crystal  symmetry  case  method  remark  result  measured
ordered NbTe$_{0.5}$S$_{1.5}$  Pm  -  r2SCAN+rVV10  -  number of 4d electrons per niobium atom in filled states 4.1; number of 5s electrons per tellurium atom in filled states 1.8; occupied Te 5s band center relative to the valence band maximum -10.70 eV; number of 5p electrons per tellurium atom in filled states 4.0; occupied Te 5p band center relative to the valence band maximum -2.31 eV; number of 3p electrons per sulfur atom in filled states 4.4  -
SrMg2V2O8  R3m  -  HSE06+BSE  -  binding energy E$_{bind}$ of the lowest momentum-direct exciton 1.687 eV; spectral position of the lowest-energy bright exciton 3.117 eV; refractive index n at 589 nm with electron-hole interaction 2.079  -
AgSb$_{2}$F$_{12}$  P$\bar{1}$  -  r²SCAN  -  atomic volume 14 Å3/atom  volume = 14.65 Å³/atom (diffraction)
Zr$_{4}$HfO  C2/c  (110)-oriented surface  r2SCAN+rVV10  -  surface energy σ 2.2 J m-2  -
Sc2Pt4InSi  Amm2  -  r²SCAN  -  Fermi-level density of states g(E$_{F}$) in the presence of SOC 0.24 per eV per atom  -
BBr$_{3}$  P6$_{3}$/m  -  r2SCAN+rVV10  -  effective mass of holes in the a–b plane 1.9 m₀  -
MgCuPmSe$_{3}$  P2$_{1}$/m  -  r2SCAN shifted to the HSE06 gap  -  long-wavelength index of refraction 2.72; high-frequency dielectric constant 7.39; real part of the complex refractive index at 589 nm 3.01; static electronic birefringence 0.168; birefringence at 589 nm 0.209; direct absorption onset at α = 1 μm⁻¹ 2.00 eV  -
InFeV$_{6}$  Pm$\bar{3}$  -  r²SCAN  -  free-carrier plasma energy without interband screening 2.78 eV; lowest plasmon energy 19.49 eV; quasi-static Q$_{LSPR}$ (−ε$_{1}$/ε$_{2}$) at 633 nm 0.31; total solar absorptance of an opaque surface 34 %; visible light transmittance of a 10 nm film 17 %; mean interband ε″ (800–2500 nm) 67  -
Ac$_{5}$As$_{2}$O$_{10}$Cl  C2/m  -  r²SCAN  -  closest As–O contact distance 1.77 Å; closest Ac–O contact distance 2.41 Å; closest O–Cl contact distance 3.44 Å  -
ordered In$_{0.875}$Ga$_{0.125}$P  F$\bar{4}$3m  zinc on the indium site  a hydrogen-like model (on r2SCAN+rVV10's band mass)  a hydrogen-like estimate  energy separation between the deepest defect level and the nearest band edge 0.05 eV; dopant acceptor ionisation energy from the valence-band edge 0.05 eV  -
Li2CO3  P63/mmc  -  HSE  -  calculated band gap 5.8 eV  Li2CO3 (C2/c): optical gap = 7.5 eV (roughly, between 7.1 and 7.6 eV by the onset's assumed shape, at 295 K, by reflection electron energy loss spectroscopy)
Pd$_{2}$CoHf  P4/mmm  -  r²SCAN  -  Fermi-level density of states g(E$_{F}$) in the presence of SOC 0.31 per eV per atom  -
ordered Ge$_{0.875}$Si$_{0.125}$  Cm  -  GGA-PBEsol  without LO-TO splitting  highest optical phonon frequency at Γ 383 cm⁻¹  -
Cu$_{3}$Ti  Fm$\bar{3}$m  -  MACE-MPA-0 (machine-learned potential)  -  arithmetic mean of the Voigt and Reuss shear moduli 34.99 GPa; VRH Young's modulus 97.05 GPa; ν$_{H}$ 0.387  -
Ca2MgFeSi4O12  C2  -  r2SCAN+U and HSE06  -  highest longitudinal-optic (LO) polar mode frequency 1136 cm⁻¹  -
MgLi$_{4}$N$_{2}$  R$\bar{3}$m  -  r²SCAN  doubtful  hole effective mass (harmonic mean over directions) 1.571 m₀  -